In experiments on ScSi (Cmcm), the density is 3.363 g/cm³ (X-ray) and a = 3.988, b = 9.882, c = 3.659 Å (powder, experimental cell quoted from ICSD 42946, on the paper's own axes). We ran DFT-PBEsol on CrB-type ScSi and found that its crystal density is 3.439 g/cm³, its average nearest-neighbor distance is 2.582 Å, its lattice parameter a is 3.951 Å, its b lattice parameter is 9.822 Å, its unit cell dimension c is 3.636 Å and its average distance from the Sc site to its 15 nearest neighbors is 3.150 Å.
When HgPdPt3S5 [C2] is calculated with r2SCAN+rVV10, the crystal density is 9.03 g/cm³, the ΔE vs. competing phases is 25 meV per atom and the cohesive energy is 4.33 eV per atom.
We ran DFT-r2SCAN on Cu2ScInO4 [P2/m] and found that its crystal density is 5.50 g/cm³, its ΔE vs. competing phases is 37 meV per atom and its cohesive energy is 5.14 eV per atom.
We ran DFT-r2SCAN on NiSiN<sub>2</sub> [I2<sub>1</sub>2<sub>1</sub>2<sub>1</sub>, no. 24] and found that its crystal density is 4.79 g/cm³, its ΔE vs. competing phases is 138 meV per atom and its cohesive energy is 5.34 eV per atom.
We ran PBE+D3 on (C<sub>3</sub>N<sub>3</sub>Cl<sub>3</sub>)(Cl<sub>2</sub>)<sub>3</sub> [R3, no. 146] and found that its crystal density is 1.69 g/cm³.
When Ag5Pb2O6 [P-31m] is calculated with DFT-r2SCAN, the crystal density is 8.80 g/cm³, the ΔE vs. competing phases is -10 meV per atom, the cohesive energy is 3.42 eV per atom and the Fermi-level density of states is 0.10 per eV per atom.
When HgSCN (phase not stated) is measured, the density is 5.318 g/cm³. We ran r2SCAN+D4 on HgSCN [C2/m, no. 12] and found that its crystal density is 5.04 g/cm³ and its ΔE vs. competing phases is 370 meV per atom.
When HgIBr [Cmc21] is calculated with optB86b-vdW, the crystal density is 6.30 g/cm³ and the ΔE vs. competing phases is 4 meV per atom.
We ran r2SCAN+rVV10 on K<sub>2</sub>HgO<sub>2</sub> [I4/mmm, no. 139] and found that its crystal density is 5.00 g/cm³, its ΔE vs. competing phases is -220 meV per atom and its cohesive energy is 2.88 eV per atom.
We ran r2SCAN+U on Sr<sub>2</sub>HfTiO<sub>6</sub> [P2<sub>1</sub>/c, no. 14] and found that its crystal density is 6.45 g/cm³ and its ΔE vs. competing phases is 10 meV per atom.
We ran DFT-PBE on Na<sub>2</sub>OsC<sub>2</sub> [P-3m1, no. 164] and found that its crystal density is 4.48 g/cm³, its ΔE vs. competing phases is 651 meV per atom, its cohesive energy is 4.61 eV per atom and its Fermi-level density of states is 0.66 per eV per atom.
Experimentally, PuB (Fm-3m) has a density of 13.935 g/cm³ (X-ray density). We ran DFT-PBE on PuB [I4/mmm, no. 139] and found that its crystal density is 12.39 g/cm³, its ΔE vs. competing phases is 784 meV per atom, its cohesive energy is 4.34 eV per atom and its Fermi-level density of states is 2.62 per eV per atom.
We ran DFT-r2SCAN on AgRhS2 [R-3m] and found that its crystal density is 5.90 g/cm³, its ΔE vs. competing phases is -27 meV per atom and its cohesive energy is 4.02 eV per atom.
When LuNiPb [P-62m] is calculated with DFT-PBEsol, the crystal density is 12.61 g/cm³ and the Fermi-level density of states is 0.36 per eV per atom.
We ran DFT-r2SCAN on Hf4Zr4N [P3m1] and found that its crystal density is 9.70 g/cm³, its ΔE vs. competing phases is 22 meV per atom, its cohesive energy is 6.35 eV per atom and its Fermi-level density of states is 0.58 per eV per atom.
We ran r2SCAN+rVV10 on NdTlSb<sub>2</sub> [Cmcm, no. 63] (no spin) and found that its crystal density is 7.77 g/cm³ and its Fermi-level density of states is 0.295 per eV per atom.
We ran r2SCAN+U on CoSbOF<sub>3</sub> [C2/m, no. 12] and found that its crystal density is 4.64 g/cm³ and its ΔE vs. competing phases is 46 meV per atom.
We ran DFT-r2SCAN on SnWO<sub>4</sub> [P2<sub>1</sub>3, no. 198] and found that its crystal density is 6.11 g/cm³, its ΔE vs. competing phases is 28 meV per atom and its cohesive energy is 5.76 eV per atom.
We ran DFT-r2SCAN on Ba<sub>2</sub>SrHf<sub>2</sub>SnO<sub>9</sub> [P-3m1, no. 164] and found that its crystal density is 7.66 g/cm³, its ΔE vs. competing phases is 12 meV per atom and its cohesive energy is 6.42 eV per atom.
In the lab, VOF (rutile, P42/mnm) shows a density of 4.41 g/cm³ (X-ray density, X-ray cell). When VOF [Pmn2<sub>1</sub>, no. 31] is calculated with DFT-r2SCAN, the crystal density is 4.38 g/cm³, the ΔE vs. competing phases is -40 meV per atom, the cohesive energy is 5.77 eV per atom and the Fermi-level density of states is 0.09 per eV per atom.
We ran r2SCAN+rVV10 on Rb3Cu3As2 [I-43m] and found that its crystal density is 4.59 g/cm³, its ΔE vs. competing phases is 184 meV per atom and its cohesive energy is 2.79 eV per atom.
We ran r2SCAN+U+rVV10 on Rb<sub>2</sub>LiMoCl<sub>6</sub> [Fm-3m, no. 225] and found that its crystal density is 3.25 g/cm³ and its ΔE vs. competing phases is -20 meV per atom.
We ran r2SCAN+rVV10 on AlSbF<sub>6</sub> [R-3, no. 148] and found that its crystal density is 4.23 g/cm³, its ΔE vs. competing phases is 107 meV per atom and its cohesive energy is 4.58 eV per atom.
When Mg<sub>5</sub>GeAs<sub>2</sub> [R-3m, no. 166] is calculated with r2SCAN+rVV10, the crystal density is 3.38 g/cm³, the ΔE vs. competing phases is 26 meV per atom and the cohesive energy is 3.00 eV per atom.
We ran DFT-r2SCAN on Ca<sub>2</sub>Zr<sub>5</sub>O<sub>12</sub> [P1, no. 1] and found that its crystal density is 5.04 g/cm³, its ΔE vs. competing phases is 39 meV per atom and its cohesive energy is 7.14 eV per atom.
When NaMoF<sub>4</sub> [P2/c, no. 13] is calculated with DFT-r2SCAN, the crystal density is 3.93 g/cm³, the ΔE vs. competing phases is 29 meV per atom and the cohesive energy is 4.43 eV per atom.
When NbI<sub>2</sub>Cl<sub>2</sub> [Immm, no. 71] is calculated with r2SCAN+rVV10, the crystal density is 4.56 g/cm³, the ΔE vs. competing phases is 94 meV per atom, the cohesive energy is 3.49 eV per atom and the Fermi-level density of states is 0.42 per eV per atom.
When UO3 (P212121) is measured, the density is 8.85 g/cm³ (η, X-ray). We ran DFT-r2SCAN on UO<sub>3</sub> [P2<sub>1</sub>2<sub>1</sub>2<sub>1</sub>, no. 19] and found that its crystal density is 8.80 g/cm³ and its cohesive energy is 6.71 eV per atom.
We ran r2SCAN+D4 on CN<sub>2</sub>S<sub>2</sub>Cl<sub>2</sub> [Cmme, no. 67] and found that its crystal density is 2.05 g/cm³ and its ΔE vs. competing phases is 237 meV per atom.
We ran r2SCAN+rVV10 on Zn(ClO<sub>4</sub>)<sub>2</sub> [R-3, no. 148] and found that its crystal density is 3.17 g/cm³, its ΔE vs. competing phases is 158 meV per atom and its cohesive energy is 2.74 eV per atom.
We ran DFT-r2SCAN on HgNb<sub>2</sub>CTe<sub>2</sub> [P-3m1, no. 164] and found that its crystal density is 8.10 g/cm³, its ΔE vs. competing phases is 17 meV per atom, its cohesive energy is 4.73 eV per atom and its Fermi-level density of states is 0.18 per eV per atom.
We ran r2SCAN+rVV10 on FeIn<sub>2</sub>O<sub>4</sub>(OH) [R3m, no. 160] and found that its crystal density is 6.00 g/cm³, its ΔE vs. competing phases is 41 meV per atom and its cohesive energy is 4.67 eV per atom.